DFT results

r2SCAN+U run on SnZrMn2O6 (space group R3, #146) finished: mean electron effective mass = 0.40 m_e
DFT-r2SCAN run on Ir2Hf2La (space group I4/mmm, #139) finished: superconducting gap = 0.084 meV, London penetration depth = 65 nm, coherence length = 640 nm, Sommerfeld coefficient with phonon enhancement = 14 mJ/(K² mol of formula units), states of both spins at Fermi level = 0.80 per eV per atom, plasma energy = 3.7 eV
PET-OMat-S (machine-learned potential) run on Ga7PAs6 (space group R3m, #160), neutral gallium on the arsenic site (Ga_{As}) (site 6 of 6), 42-atom simulation cell, with respect to the elemental phases finished: formation energy = 1.90 eV
r2SCAN+rVV10 run on CdC2O2N2H6I2 (space group P-1, #2) finished: calculated least direct gap = 3.53 eV, calculated band gap with spin-orbit coupling = 3.33 eV
r2SCAN+SOC run on Ba2PtZrO6 (space group Fm-3m) finished: undoped Seebeck coefficient (900 K) = -870 μV/K
HSE12s run on AuUAs2 (space group P4/nmm, #129) finished: calculated band gap = 0.00 eV
DFT-r2SCAN run on Zn4Cd2SeS5 (space group P1, #1) finished: volume = 21.9 Å³/atom
DFT-HSE06 run on Rb4Mn3Cl10 (space group I4/mmm) finished: sizes of the largest moments within atomic spheres (Mn) = 4.46 μB
DFT-r2SCAN run on AuCu3Ba2 (space group Fmmm, #69) finished: resistivity times mean free path along worst axis = 27.2 ×10⁻¹⁶ Ω m²
DFT-HSE06 run on Pb6S5Se (space group C2/m, #12), +1.6% strain applied along the [100] axis finished: calculated smallest direct gap = 0.883 eV, energy relative to the unstrained cell = 1.343 meV/atom, uniaxial stress, positive in tension = 1.046 GPa
DFT-r2SCAN run on Na2ScInO4 (space group P2/m) finished: mean Bader basin volume (Na) = 7.9 Å³, mean Bader basin volume (Sc) = 8.4 Å³, mean Bader basin volume (In) = 11.8 Å³, mean Bader basin volume (O) = 15.0 Å³
DFT-HSE06 run on Cu5S4Te (space group I-4, #82) finished: calculated band gap = 0.00 eV
r2SCAN+rVV10 run on Ba2MnZrS5 (space group Cmc21) finished: hole mass (along c) = 3.6 m_e, hole mass (along b) = 8.2 m_e, hole mass (along a) = 14 m_e
GW (G0W0 from HSE06) run on BiLu3O3 (space group C2/m, #12) finished: calculated least direct gap = 1.25 eV, quasiparticle weight at valence top = 0.79, quasiparticle weight at conduction bottom = 0.78, calculated band gap with spin-orbit coupling = 0.83 eV, calculated least direct gap with spin-orbit coupling = 1.18 eV
PET-OMAD-S (machine-learned potential) run on Ga3In2As4Sb (space group R3m, #160), +2% (0001) biaxial strain, out-of-plane dimension fixed finished: lowest optical phonon at the zone centre (negative if imaginary) = 31.17 cm⁻¹
SevenNet-0 (machine-learned potential) run on AlRh6Zr (space group P4/mmm, #123) finished: shear modulus (Hill average) = 41.76 GPa, Young's modulus (Hill average) = 117.0 GPa, elastic constant C11 = 266.3 GPa, elastic constant C12 = 146.2 GPa, elastic constant C13 = 180.0 GPa, elastic constant C33 = 220.7 GPa
CHGNet 0.3.0 (machine-learned potential) run on γ′-Ni4N finished: lowest optical phonon at the zone centre (negative if imaginary) = -140.8 cm⁻¹
rVV10 run on TaKO3 (space group Pm-3m, #221) finished: isotropic shear modulus = 122 GPa, isotropic Young's modulus = 301 GPa, isotropic Poisson's ratio = 0.237, elastic constant C11 = 419 GPa, elastic constant C12 = 76.2 GPa, elastic constant C13 = 76.2 GPa; vs lab value: shear modulus = 124 GPa, Young's modulus = 316 GPa, Poisson's ratio = 0.27, C11 = 431 GPa (cubic, single crystal, 298 K), C12 = 102.7 GPa (cubic perovskite, single crystal, Brillouin scattering)
DFT-r2SCAN run on (011)-oriented Al3Ni surface (space group Pnma, #62) (remark: on (011), O next to Al, H to Ni) finished: energy of H2O's fragments side by side in r2SCAN = -2.29 eV
DFT-r2SCAN run on Al3CuNiCo (space group Amm2, #38) finished: density = 5.896 g/cm³, mean distance to the nearest neighbour = 2.399 Å, lattice constant a = 3.882 Å, lattice constant b = 3.961 Å, lattice constant c = 9.602 Å, mean distance from the Co site to its 13 nearest neighbours = 2.618 Å
DFT-r2SCAN run on Ba2Zn3Al4Ge (space group P-4m2) finished: permittivity at 633 nm (ε1) = -2.3, permittivity at 633 nm (ε2) = 23
r2SCAN+rVV10 with HSE06 band edges run on beta-InSe, bromine at the selenium position (Br_{Se}), optimal growth conditions for forming the defect finished: formation energy with Fermi level in mid gap = 0.59 eV
DFT (LDA) run on AgKC2 (space group P42/mmc, #131) (remark: doubtful: it relaxed to a cell whose proportions differ from the given one's by over 8%) finished: volume = 22.3 Å³/atom
DFT-HSE06 run on Bi2S6O21 (space group P-1), Pb on Bi's site, site 2i at 0.08 0.09 0.26 (remark: further charges may be stable) finished: transition level above valence band (+1/-1) = 0.75 eV, transition level below conduction band (+1/-1) = 5.26 eV
DFT-HSE06 run on In3SbS6 (space group P21/m) finished: calculated least direct gap = 2.31 eV, calculated band gap with spin-orbit coupling = 2.24 eV, calculated least direct gap with spin-orbit coupling = 2.28 eV
DFT-r2SCAN run on alpha-Zn3P2O8 (space group C2/c, #15) finished: highest mode slope = -4.6 cm-1/GPa, highest mode Gruneisen parameter = -0.12, bulk modulus = 30 GPa
DFT-r2SCAN run on Mg15Y (space group P-6m2, #187) (remark: metallic, and in good metals electrons carry most of the heat) finished: bulk over shear modulus = 2.01, longitudinal sound speed = 5.73 km/s, transverse sound speed = 3.13 km/s, mean sound speed = 3.49 km/s, Debye temperature = 363 K, minimum lattice thermal conductivity = 0.81 W/(m K)
r2SCAN+rVV10 run on Mo11Hf6AuO48 (space group P1, #1) (remark: the magnetic order is undecided) finished: net magnetic moment = 0.02 μB/atom
DFT-r2SCAN run on FeSc2B6 (space group Pbam, #55) finished: states at the Fermi level per eV per atom of its element (Sc 3d) = 0.30, states at the Fermi level per eV per atom of its element (Fe 3d) = 0.54, states at the Fermi level per eV per atom of its element (B 2p) = 0.056
r2SCAN+U run on PbVO3 (space group P4mm) finished: density = 7.42 g/cm³, energy above competing phases = 15 meV/atom
r2SCAN with HSE06 band edges run on wurtz-kesterite ZnAg2SiS4, strontium at the silver position (Sr_{Ag}), 2a site (0, 0.15, 0), most favorable growth conditions for the defect (remark: further charges may be stable) finished: formation energy with Fermi level in mid gap = 1.23 eV
r2SCAN+rVV10 run on MnBaSiSe4 (space group P21/m, #11), temp. 300 K finished: median free path (heat carriers) = 9.2 nm, median speed (heat carriers) = 1.8 km/s, median lifetime (heat carriers) = 4.4 ps